{"formula": "Sc₂CoNi₃", "sg": "P6₃/mmc, No. 194", "xc": "DFT-r2SCAN", "mean Bader basin volume V_Bader of Sc [Å3]": 10.7, "mean Bader basin volume V_Bader of Co [Å3]": 14.8, "mean Bader basin volume V_Bader of Ni [Å3]": 15.1}
{"formula": "Ni₅PtAl₆", "sg": "Cmmm, No. 65", "xc": "DFT-r2SCAN", "unscreened plasma frequency [eV]": 6.18, "Fermi velocity vF (rms) [×10⁵ m/s]": 6.91, "product of electrical resistivity ρ and carrier mean free path λ [×10⁻¹⁶ Ω m²]": 9.19, "min. plasma freq. [eV]": 6.05, "ħω_p (max) [eV]": 6.26, "electrical resistivity times electron mean free path (ρ·λ) for transport along the best axis [×10⁻¹⁶ Ω m²]": 8.89}
{"formula": "Au2CO3", "sg": "P21/m", "xc": "DFT (LDA)", "effective mass of electrons [m_0]": 0.94}
{"formula": "Ti₃AlO", "sg": "Cmcm, No. 63", "xc": "DFT-r2SCAN", "mass per unit volume [g/cc]": 4.52, "decomposition energy (negative if stable) [meV per atom]": 2, "cohesive energy Ec [eV per atom]": 5.48, "density of states at the Fermi energy [per eV per atom]": 0.57}
{"formula": "CaTiN2", "sg": "Pmmn", "case": "at 300 K", "xc": "DFT-r2SCAN", "phonon frequency at 50% of cumulative κ_lat (grain size 100 nm) [cm^-1]": 170, "phonon frequency at 90% of cumulative κ_lat (grain size 100 nm) [cm^-1]": 526}
{"formula": "ZrPd₃Au₂", "sg": "Cmmm, No. 65", "xc": "DFT-r2SCAN", "lowest Γ-point phonon frequency excluding acoustic modes (imaginary reported as negative) [cm^-1]": 81.49}
{"formula": "Be2HfF8", "sg": "I41/acd", "xc": "G0W0 with spin-orbit coupling", "theoretical energy gap [eV]": 11.99}
{"formula": "C22H8F8", "sg": "P-1", "case": "O on F's site, site 2i at 0.24 0.8 0.23", "xc": "DD-RSH-CAM", "trap level Et − Ev (0/−) [eV]": 2.63, "trap depth Ec − Et (0/−) [eV]": 2.25}
{"formula": "Au₂BiScSe₄", "sg": "Amm2, No. 38", "xc": "DFT-PBEsol", "mass per unit volume [g/cc]": 7.571, "⟨dNN⟩ [angstrom]": 2.584, "a-axis lattice constant [angstrom]": 4.260, "b-axis lattice constant [angstrom]": 9.364, "c-axis length [angstrom]": 10.60, "mean Au-site bond distance (CN = 4) [angstrom]": 2.605}
{"formula": "C₁₄H₄N₄F₆", "sg": "P-1, No. 2", "xc": "r2SCAN+rVV10", "elastic stiffness C45 [GPa]": 0.2, "elastic stiffness C46 [GPa]": -0.7, "elastic stiffness C56 [GPa]": 1.8}
{"formula": "Ba₃Co₂Sn₇", "sg": "Cmmm, No. 65", "xc": "DFT-r2SCAN", "electron occupation of the 5p subshell per tin atom": 3.0, "occupied Sn 5p band centre relative to EF [eV]": -2.18}
{"formula": "GdSi₂₃O₄₇F", "sg": "P1, No. 1", "xc": "DFT-HSE06", "theoretical energy gap [eV]": 6.83}
{"formula": "Ba₂SmSbO₆", "sg": "Fm-3m, No. 225", "xc": "Meep, on r2SCAN with the gap of HSE06", "WGP extinction ratio at 193 nm [dB]": 1.6, "transmittance of the wire-grid polariser at a wavelength of 193 nm [%]": 83}
{"formula": "FeCo₂Pt", "sg": "I4/mmm, No. 139", "xc": "DFT-r2SCAN", "unscreened plasma frequency [eV]": 6.27, "Fermi velocity vF (rms) [×10⁵ m/s]": 5.09, "product of electrical resistivity ρ and carrier mean free path λ [×10⁻¹⁶ Ω m²]": 8.22, "min. plasma freq. [eV]": 6.07, "ħω_p (max) [eV]": 6.64, "electrical resistivity times electron mean free path (ρ·λ) for transport along the best axis [×10⁻¹⁶ Ω m²]": 7.06}
{"formula": "BaSr(CO3)2", "sg": "C2/c", "xc": "DFT-r2SCAN", "elastic stiffness C11 [GPa]": 78.9, "elastic stiffness C12 [GPa]": 55.3, "elastic stiffness C13 [GPa]": 46.1, "elastic stiffness C22 [GPa]": 101, "elastic stiffness C23 [GPa]": 28.7, "elastic stiffness C33 [GPa]": 120}
{"formula": "Fe₂NiAl₄", "sg": "I4/mmm, No. 139", "xc": "DFT-r2SCAN", "unscreened plasma frequency [eV]": 1.87, "Fermi velocity vF (rms) [×10⁵ m/s]": 2.62, "product of electrical resistivity ρ and carrier mean free path λ [×10⁻¹⁶ Ω m²]": 45.6, "min. plasma freq. [eV]": 1.75, "ħω_p (max) [eV]": 2.09, "electrical resistivity times electron mean free path (ρ·λ) for transport along the best axis [×10⁻¹⁶ Ω m²]": 35.4}
{"formula": "Al₂SnO₄", "sg": "Ama2, No. 40", "xc": "DFT-r2SCAN", "remark": "signs depend on the cell's orientation", "piezoelectric tensor component e15 [C/m²]": 0.59, "piezoelectric tensor component e24 [C/m²]": 0.71, "piezoelectric tensor component e31 [C/m²]": 0.60, "piezoelectric tensor component e32 [C/m²]": 0.84, "piezoelectric tensor component e33 [C/m²]": 0.38}
{"formula": "FeCr₂Se₄", "sg": "C2/m, No. 12", "case": "(110) facet, slab thickness = 13.6 Å", "xc": "MACE-MPA-0 (machine-learned potential)", "specific surface energy [J/m^2]": 0.51}
{"formula": "ZrCu₂Sn", "sg": "P6₃/mmc, No. 194", "case": "Sc_{Zr} defect, 1/8 substitution", "xc": "DFT-HSE06", "energy of substitution [eV]": -0.66}
{"formula": "YTiO₃F", "sg": "C2/m, No. 12", "case": "holes", "xc": "r2SCAN+SOC", "peak thermoelectric power factor per relaxation time at 300 K [×10¹⁰ W/(m K² s)]": 20, "peak thermoelectric power factor per relaxation time at 600 K [×10¹⁰ W/(m K² s)]": 24, "peak thermoelectric power factor per relaxation time at 900 K [×10¹⁰ W/(m K² s)]": 23}
{"formula": "LaBi₂O₄Br", "sg": "P4/mmm, No. 123", "case": "keeping the YBi₂O₄Br lattice", "xc": "DFT-HSE06", "theoretical minimum direct energy gap [eV]": 2.929}
{"formula": "HgAl2S4", "sg": "I-4", "case": "holes", "xc": "r2SCAN+SOC", "Seebeck coefficient S at T = 900 K and doping concentration 1e+18 cm⁻³ [uV/K]": 847, "Seebeck coefficient S at T = 900 K and doping concentration 1e+19 cm⁻³ [uV/K]": 649, "Seebeck coefficient S at T = 900 K and doping concentration 1e+20 cm⁻³ [uV/K]": 450, "Seebeck coefficient S at T = 900 K and doping concentration 1e+21 cm⁻³ [uV/K]": 252}
{"formula": "geikielite (MgTiO3)", "sg": "R-3", "xc": "DFT-r2SCAN", "B/G": 1.88, "P-wave velocity VP [km s⁻¹]": 8.85, "S-wave velocity VS [km s⁻¹]": 4.94, "average sound velocity [km s⁻¹]": 5.50, "ΘD [K]": 754, "κ_min [W/m-K]": 2.2, "lab value": "longitudinal speed of sound 8.38 km/s (ilmenite structure, polycrystal), transverse speed of sound 4.49 km/s (ilmenite structure, polycrystal), Debye temperature 687 K (from elastic constants, from the density and sound velocities measured by Liebermann)"}
{"formula": "Sr2Pd3In5", "sg": "Cmc21", "xc": "DFT-r2SCAN", "V/N [Å³/atom]": 23.3}